O'3-NaNiO2; r2SCAN+U; largest atomic moment 0.99 μB; magnetisation 0.00 T; lead of parallel spins over the best other order -4.3 meV per magnetic atom; vs lab value: ordered moment = 1 μB (monoclinic Jahn-Teller distorted layered structure, powder, for Ni, neutron diffraction)